Q: What does hybrid DFT (HSE06) give for In3Ga4P6As [R3m] (-1.5% biaxial strain in the (0001) plane)?
A: The V/N is 22.5 Å³ per atom.

Task: estimate the DFT (r2SCAN) result for Rh4Zn2AlSn [P4/mmm].
Answer: V/N 14.1 Å³ per atom

Q: What does r²SCAN+rVV10 give for Ca2ZrO3 [P63/mmc]?
A: The V/N is 12.8 Å³ per atom.

Q: What does DFT (r2SCAN) give for TaNb4W4 [I4/mmm]?
A: The V/N is 16.9 Å³ per atom.

Experiment gives SeCl4 (C2/c) a volume of 27.18 Å³/atom (diffraction).
Task: estimate the PET-OMATPES (a learned potential that was trained on r²SCAN), at its own relaxed structure and not DFT's result for SeCl4 [C2/c].
Answer: V/N 28.3 Å³ per atom

Q: What does DFT (r2SCAN) give for La2AgCuO2S2 [P-4m2]?
A: The V/N is 17.9 Å³ per atom.

Q: What does DFT (r2SCAN) give for filled skutterudite UPt4Ge12?
A: The V/N is 18.9 Å³ per atom.

Task: estimate the DFT (r2SCAN) result for Al3GaPNAs2 [Amm2].
Answer: V/N 18.9 Å³ per atom

Task: estimate the PET-OMAD-S (machine-learned potential) result for Mg3Pd2Cu [P4/mmm].
Answer: V/N 15.4 Å³ per atom

Task: estimate the DFT (r2SCAN) result for Ba2Ag3Zn2 [Cmcm].
Answer: V/N 26.6 Å³ per atom

Q: What does r²SCAN+rVV10 give for K6HgBr8 [R-3]?
A: The V/N is 33.3 Å³ per atom.

Task: estimate the DFT-PBEsol result for Ca2MgMoO6 [C2/m].
Answer: V/N 11.5 Å³ per atom